Computed values

r2SCAN+rVV10 predicts that Cs2PdI2Br4 [I4/mmm] has a highest phonon frequency of 259 cm-1, a highest longitudinal phonon frequency at gamma of 259 cm-1, a mean phonon frequency of 90 cm-1, a Debye temperature of the mean phonon frequency of 173 K, a widest phonon gap of 60 cm-1 and a zero point energy of 16.8 meV/atom.

r2SCAN gives LaCuZnP2 (lanthanum copper zinc phosphide) [P3m1] a highest phonon frequency of 344 cm-1, a highest longitudinal phonon frequency at gamma of 339 cm-1, a mean phonon frequency of 178 cm-1, a Debye temperature of the mean phonon frequency of 342 K, a widest phonon gap of 41 cm-1 and a zero point energy of 33.2 meV/atom.

r2SCAN+U gives Sr3Fe2VO9 (strontium iron vanadium oxide) [P-3m1] (remark: has imaginary modes; may be too low, without LO-TO splitting) a highest phonon frequency of 787 cm-1.

r2SCAN predicts that Li3Zn2SbO6 [C2/m] has a highest phonon frequency of 682 cm-1, a highest longitudinal phonon frequency at gamma of 682 cm-1, a mean phonon frequency of 337 cm-1, a Debye temperature of the mean phonon frequency of 647 K, a widest phonon gap of 0 cm-1 and a zero point energy of 62.7 meV/atom. In the lab, it shows a Debye temperature of 515 K (polycrystal, calorimetric, relaxation calorimetry).